First-principles data

compound; space group; system; functional; remark; result; measured
NbON; Pca21; -; r²SCAN+rVV10; -; volume 10.4 Å³/atom; NbON (P21/c): volume = 10.65 Å³/atom (diffraction)
C20H26CoF8N4O10; P-1; (001) surface, ending in half a plane of H over 2 H (out of FH2), CH (out of CFH) and H, from the bulk band edges; r²SCAN+rVV10; -; surface electron affinity 2.64 eV; -
orthorhombic SO2; Aea2; -1% uniaxial strain parallel to [010]; r²SCAN+D3(BJ); -; mean electron mass 2.36 m_e; -
trigonal In4Ga2P5As; P3m1; -; HSE06; doubtful: it includes the strain energy of another functional's geometry; energy of formation -0.35 eV/atom; -